Calculated properties

Crystal; Space group; System; Theory; Result; lab value
Si-II; -; -; PW91; cell volume per atom 15.5 A^3/atom; Si (Fd-3m): volume 20.02 Å³/atom (298 K, diffraction)
pyrargyrite (Ag3SbS3); -; -; HSE06; calculated VBM–CBM gap 1.46 eV; band gap 1.8 eV (pyrargyrite)
α-Ge; -; -; AM05; calculated VBM–CBM gap 0.00 eV; -
CaSiF6; Fm-3m; -; HSE06, on the structure from r²SCAN; optical dielectric constant ε_∞ calculated with HSE06 1.75; -
Cu2PbO2; C2/c; -; r2SCAN; "mass density 8.09 g/cm³; ΔE vs. competing phases 11 meV atom⁻¹; atomization energy per atom 4.05 eV atom⁻¹"; -
zinc-blende SiGe; F-43m; -; AM05; compression modulus 80 GPa; -
Cs2UCl6; P-3m1; -; LDA; "TDDFT absorption depth at 30.4 nm 69.1 nm; TDDFT absorption depth at 58.4 nm 12.1 nm; TDDFT reflectance at 30.4 nm 0.46 %; TDDFT reflectance at 58.4 nm 9.1 %; optical penetration depth at 30.4 nm divided by that at 58.4 nm 5.7"; -
TiH; P-3m1; -; r2SCAN; "mass density 4.18 g/cm³; ΔE vs. competing phases 57 meV atom⁻¹; atomization energy per atom 3.87 eV atom⁻¹; density of states at the Fermi energy 0.76 per eV per atom"; -
CsTiF5; C2/m; -; r2SCAN; cell volume per atom 17.3 A^3/atom; -
ReMoS3Se; P3m1; -; PBE; DOS near E_F (about ±0.2 eV) 0.408 states/eV per atom; -
YReSi; Pnma; -; r2SCAN; magnetic moment 0.00 μ_B/atom; -
PtSc; Pm-3m; using the ScRu cell parameters; r2SCAN; "DOS near E_F (about ±0.2 eV) 0.535 states/eV per atom; mean magnitude of the group velocity on the Fermi surface 8.056 10⁵ m/s; free-carrier plasma energy averaged over all directions 7.868 eV; ρ × λ (directional average) 6.871 10⁻¹⁶ Ω m²"; -